{"compound": "CaMoO4(001) on a hexagonal CdSe(11-20) substrate", "method": "r²SCAN+rVV10", "interface separation energy [J m⁻²]": 0.51, "d_min (film–substrate) [Å]": 2.39, "interface dipole potential [eV]": -0.39}
{"compound": "Ba2SrB2O6", "space_group": "C2/m, no. 12", "method": "r²SCAN", "a-axis length [Å]": 9.827, "unit-cell parameter b [Å]": 5.492, "lattice parameter c [Å]": 6.897, "crystal density [g/cm^3]": 4.925, "average nearest-neighbor distance [Å]": 1.736, "∠(a, c) of the conventional cell [°]": 119.6}
{"compound": "ScHfAu", "space_group": "C2/m, no. 12", "method": "r²SCAN", "formation energy per atom [eV/atom]": -0.49}
{"compound": "magnesium indium telluride (MgIn2Te4)", "space_group": "Ama2, no. 40", "method": "HSE06", "directionally averaged hole effective mass (harmonic mean) [m_e]": 0.469}
{"compound": "4H-silicon carbide", "space_group": "P63mc, no. 186", "system": "H–N defect pair (H_i–N_i)", "method": "HSE06", "remark": "shallow levels aren't counted", "q_max (most positive stable charge) [e]": 1, "lowest stable charge state [e]": 0}
{"compound": "Sc2Hf2Zr5", "space_group": "C2/m, no. 12", "method": "r²SCAN", "C11 [GPa]": 144, "C12 [GPa]": 58.7, "C13 [GPa]": 46.5, "C22 [GPa]": 144, "C23 [GPa]": 48.3, "C33 [GPa]": 144}
{"compound": "BaTh(PO4)2", "space_group": "C2/c, no. 15", "method": "r²SCAN0", "computed lowest direct bandgap [eV]": 8.77, "crystal density [g/cm^3]": 5.78, "E_hull (compound itself excluded from the hull) [meV atom⁻¹]": -51}
{"compound": "Ti4RhPd", "space_group": "Cmmm, no. 65", "method": "r²SCAN", "average Bader charge of Rh [e]": -1.66, "average Bader charge of Pd [e]": -1.42}
{"compound": "CaSnO3", "space_group": "Imma", "method": "HSE06", "computed energy band gap [eV]": 3.97, "observed": "CaSnO3 (Pnma): optical gap = 4.44 eV (at an unstated temperature)"}
{"compound": "Ni5GeP", "space_group": "P4/mmm", "method": "r²SCAN", "mean Bader basin volume V_Bader of Ni [Å³]": 10.7, "mean Bader basin volume V_Bader of Ge [Å³]": 12.8, "mean Bader basin volume V_Bader of P [Å³]": 12.5}
{"compound": "rock-salt ZrC", "space_group": "Fm-3m", "system": "electrons", "method": "HSE06 with spin–orbit coupling", "Seebeck coefficient at 600 K and a carrier concentration of 1e+18 cm⁻³ [μV K⁻¹]": -15, "Seebeck coefficient at 600 K and a carrier concentration of 1e+19 cm⁻³ [μV K⁻¹]": -15, "Seebeck coefficient at 600 K and a carrier concentration of 1e+20 cm⁻³ [μV K⁻¹]": -16, "Seebeck coefficient at 600 K and a carrier concentration of 1e+21 cm⁻³ [μV K⁻¹]": -16}
{"compound": "Cs2AgF4", "space_group": "Cmce, no. 64", "method": "revTPSS", "average volume per atom [Å³/atom]": 21.8, "observed": "Cs2AgF4 (I4/mmm): volume = 21.27 Å³/atom (diffraction)"}
{"compound": "CsRbK2Au2Sb2", "space_group": "Pm", "system": "-0.5% biaxial strain in the (001) plane", "method": "PBEsol", "remark": "without LO-TO splitting", "ω_max(Γ) [1/cm]": 180}
{"compound": "Ag6Ni2RhAu3", "space_group": "Cmmm, no. 65", "method": "PET-OMat-S (machine-learned potential)", "average volume per atom [Å³/atom]": 16.3}
{"compound": "V3Cr2", "space_group": "I4/mmm, no. 139", "system": "Cu at the Cr position (Cu_Cr), 1-in-10 replacement", "method": "r²SCAN+rVV10", "substitutional energy [eV]": 0.05}
{"compound": "ordered Mg0.5Hg0.5O", "space_group": "R-3m, no. 166", "method": "a fit to the RPA's screening (on r²SCAN's bands)", "screening wave vector [Å⁻¹]": 1.34}